Simulation summary

W-Ni-Pt compound WNi$_8$Pt$_3$ in Pm, No. 6 / r²SCAN / cell volume per atom 12 Å³/atom
magnesium zinc oxide (MgZnO$_2$) in P6$_3$mc, No. 186, at p = 6 GPa / rigid-ion Morse (force field) / cell volume per atom 11 Å³/atom
N2 O6 Zn1 in R3, No. 146 / r2SCAN+rVV10 / cell volume per atom 11 Å³/atom
In2Ga5P6Sb in R3m / PBEsol / cell volume per atom 23 Å³/atom
sodium lithium beryllium arsenide (NaLiBe$_2$As$_2$) in P4/nmm, No. 129 / r²SCAN / cell volume per atom 16 Å³/atom
InGaAl₃N₅ in Imm2 / r²SCAN / cell volume per atom 12 Å³/atom
Zr-Al compound Zr$_2$Al$_3$ in Fdd2, No. 43 / PET-OMat-S (machine-learned potential) / cell volume per atom 19 Å³/atom
Ca4Pd3Ge in Pmm2 / r²SCAN / cell volume per atom 24 Å³/atom
O3 Sb4 Sr10 in I4/mmm, No. 139 / r2SCAN+rVV10 / cell volume per atom 28 Å³/atom
Pb3 S1 Se3 Zn1 in Amm2, No. 38, at p = 2 GPa / r²SCAN / cell volume per atom 27 Å³/atom
Ti-Ta-Ru-Al compound TiTaRuAl$_3$ in Amm2, No. 38 / PBEsol / cell volume per atom 15 Å³/atom
ZB GaAs / HSE06 / cell volume per atom 23 Å³/atom; vs observed: volume 22.59 Å³/atom (diffraction)
Br3 Cs3 I4 Sn2 in Imm2, No. 44 / r2SCAN+rVV10 / cell volume per atom 45 Å³/atom
Y-Cu-Zn compound Y$_2$Cu$_7$Zn$_3$ in P2/m, No. 10 / r²SCAN / cell volume per atom 15 Å³/atom
V-Au compound VAu$_2$ in Cmcm, No. 63, under uniaxial strain of -3% in the [100] direction / HSE06 (remark: doubtful) / cell volume per atom 17 Å³/atom; vs observed: unstrained VAu2 (Cmcm): volume 15.93 Å³/atom (diffraction)
NbPd14Au in P4/mmm / r²SCAN / cell volume per atom 15 Å³/atom